NbAgCo3Ni [R3m, #160] by r²SCAN => DOS within ~0.2 eV of EF 0.808 states/eV per atom, spin polarization P close to the Fermi level -31.99 %, highest spin magnetic moment among all atomic sites 1.658 Bohr magnetons
BaLaO2Cl [P4mm, #99] by PBEsol => Hill shear modulus 13.06 GPa, polycrystalline Young's modulus (Hill) 35.48 GPa, stiffness matrix element C11 83.65 GPa, stiffness matrix element C12 31.82 GPa, stiffness matrix element C13 30.81 GPa
Zr2Pt2GaBi [I-42d, #122], tin replacing bismuth (SnBi) by r2SCAN with HSE06 band edges => (-/0) defect level above the top of the valence band 0.04 eV, (-/0) defect level below the bottom of the conduction band 1.21 eV
Na2CdCl2Br2 [I4/mmm, #139] by WC => lowest optical-branch frequency at the BZ center (negative for an imaginary mode) -73.71 cm-1
Sr3ZnPdO6 [R-3c, #167], oxygen vacancy (VO) by r2SCAN with HSE06 band edges => (0/+) defect level above the top of the valence band 1.74 eV, (0/+) defect level below the bottom of the conduction band 2.08 eV, (-/0) defect level above the top of the valence band 2.94 eV, (-/0) defect level below the bottom of the conduction band 0.88 eV
Sr3Si2B6O16 [P-1, #2], neutral silicon vacancy (VSi), Si-rich by r²SCAN (remark: ends as another defect, in which one B atom has moved into the empty site) => net magnetic moment change Δμ 0.0 Bohr magnetons
Ce3MgAlS7 [P63, #173] by r²SCAN => cell volume per atom 22.7 Å^3/atom
Ni4Sn3Bi [Cm, #8] by SevenNet-0 (machine-learned potential) => cell volume per atom 17.9 Å^3/atom
Mg2Pt3Au3 [Pmmm] by r²SCAN => DOS(EF) (with SOC) 0.28 per eV per atom
In4Bi [C2/m, #12] by r2SCAN+rVV10 => DOS(EF) (with SOC) 0.41 per eV per atom
CuRhSnS4 [Imma, #74] by HSE06 => high-frequency dielectric constant 9.10, optical index n 3.02, double refraction 0.147, optical reflectivity at photon energies below Eg 0.252, electronic part of the polarisability (αel) 22.8 Å³ per formula unit
amorphous Zn63Al22W10Mg5 oxide by r2SCAN+rVV10 (remark: a learned potential made the glass) => dens. 5.24 g/cc
agmantinite (Ag2MnSnS4) by HSE06 => ΔHf -0.56 eV per atom
Ti11B18C2 [Immm, #71] by r²SCAN => ΔHf -1.03 eV per atom
K3TlMn2Br8 [P-3m1] by r2SCAN+U+rVV10 => CBM effective mass 2.70 mₑ
Mo3Si/Ga2AsSb(001) by r²SCAN => specific interfacial energy 1.34 J m-2
orthorhombic GeS2 [Fdd2, #43] by LDA => cell volume per atom 23.9 Å^3/atom [measured: volume = 24.82 Å³/atom (diffraction)]
CrCoIr2 [Cmcm, #63] by r²SCAN => Co NQCC (absolute value) 13.7 MHz, highest zero-field quadrupole resonance frequency of the Co nuclei 2.93 MHz
K2LiNbO4 [C2/m, #12] by HSE06 => calculated VBM–CBM gap 5.80 eV
Ga2Si2O7 [P21/c, #14], hydrogen interstitial (H_i) by r2SCAN with HSE06 band edges => (-/+) defect level above the top of the valence band 4.72 eV, (-/+) defect level below the bottom of the conduction band 1.11 eV
ScSiTe3 [P-31m, #162] by r2SCAN+rVV10 => Δa/a (%) per 1% ΔV/V 0.15, Δc/c0 in percent at a ΔV/V0 of 1% 0.70
In3AsP2 [Cc, #9], holes by HSE06 + spin-orbit coupling => Seebeck coefficient α for a doping density of 1e+18/cm³ at 600 K 586 μV/K, Seebeck coefficient α for a doping density of 1e+19/cm³ at 600 K 389 μV/K, Seebeck coefficient α for a doping density of 1e+20/cm³ at 600 K 209 μV/K, Seebeck coefficient α for a doping density of 1e+21/cm³ at 600 K 82 μV/K
CuAuGa [P42/mmc, #131] by r²SCAN => average QTAIM charge of Cu 0.10 e, average QTAIM charge of Au -0.63 e, average QTAIM charge of Ga 0.53 e
MgNb3Ru4 [I4/mmm, #139] by r²SCAN => worst-axis ρ0λ 33.4 ×10⁻¹⁶ Ω m²